Computed values

With PET-OMAD-S (machine-learned potential), we obtain for TiWAlC (P-6m2) an average volume per atom of 13.2 Å³ per atom. Calculations on Ba1 O6 Pb1 Si2 (Cmcm, no. 63) with r2SCAN meta-GGA yield an average volume per atom of 15.7 Å³ per atom. Experimentally, it has a volume of 15.51 Å³/atom (296 K, diffraction).